DFT results

[rSCAN] Ta2Si (I4/mcm), [100] axis strained uniaxially by -1.2%: cell volume per atom = 16.0 Å³/atom
[SevenNet-0+D3(BJ) (machine-learned potential)] Sr2Ta2O7 (Cmcm): cell volume per atom = 14.2 Å³/atom; vs expt.: Sr2Ta2O7 (Cmc21): volume 13.84 Å³/atom (diffraction)
[PET-MAD-S 1.6 (machine-learned potential)] β-HfNCl: cell volume per atom = 17.9 Å³/atom
[r2SCAN+rVV10] Mg2Ta13Sb20 (C2/m), treated as non-magnetic: cell volume per atom = 22.0 Å³/atom
[DFT-r2SCAN] C16 Zr2Fe: cell volume per atom = 19.0 Å³/atom; vs expt.: volume 19.01 Å³/atom (diffraction)
[DFT-r2SCAN] MnPt2Zn (P4/mmm): cell volume per atom = 14.5 Å³/atom
[DFT-r2SCAN] SrNbF6 (Fm-3m), [110] axis strained uniaxially by -2.4%: cell volume per atom = 21.1 Å³/atom
[PET-OMAD-S (machine-learned potential)] GaSb3N3As (P3m1): cell volume per atom = 18.8 Å³/atom
[DFT-r2SCAN] BaIrGa2 (R-3m): cell volume per atom = 23.7 Å³/atom
[r2SCAN+U] V2WO6 (P4_2/mnm): cell volume per atom = 10.7 Å³/atom; vs expt.: volume 10.55 Å³/atom (diffraction)
[DFT-r2SCAN] V4Mn5Ga (P4/mmm): cell volume per atom = 13.7 Å³/atom
[DFT-r2SCAN] La3Nb2N5Se2 (I4/mmm): cell volume per atom = 17.0 Å³/atom
[DFT-r2SCAN] CePaVO6 (P-31c): cell volume per atom = 14.2 Å³/atom
[PET-OMat-S+D3(BJ) (machine-learned potential)] AlPSiS (P3m1): cell volume per atom = 20.3 Å³/atom
[DFT-PBEsol] MgCd2Sc6Al3 (C2/m): cell volume per atom = 20.2 Å³/atom
[DFT-PBEsol] Li5MnPt6 (Immm), treated as non-magnetic: cell volume per atom = 13.2 Å³/atom
[r2SCAN+U] Cu2FeAsO6 (P1): cell volume per atom = 9.8 Å³/atom
[DFT-r2SCAN] MgCdSnO4 (Imma): cell volume per atom = 12.7 Å³/atom
[DFT-r2SCAN] Cr4CoIr3 (I4/mmm): cell volume per atom = 13.2 Å³/atom
[DFT-PBEsol] CdHgTe2 (Pmn21), at 1 GPa: cell volume per atom = 33.6 Å³/atom
[DFT-r2SCAN] TiRhIr (P63/mmc): cell volume per atom = 14.3 Å³/atom
[DFT-r2SCAN] Ca3Co2Cu2As4 (P-3m1): cell volume per atom = 19.4 Å³/atom
[DFT-r2SCAN] Hf2TiRu3Fe3Pb3 (Imm2): cell volume per atom = 15.9 Å³/atom
[DFT-PBEsol] Zn3GeAl (P6_3mc): cell volume per atom = 15.6 Å³/atom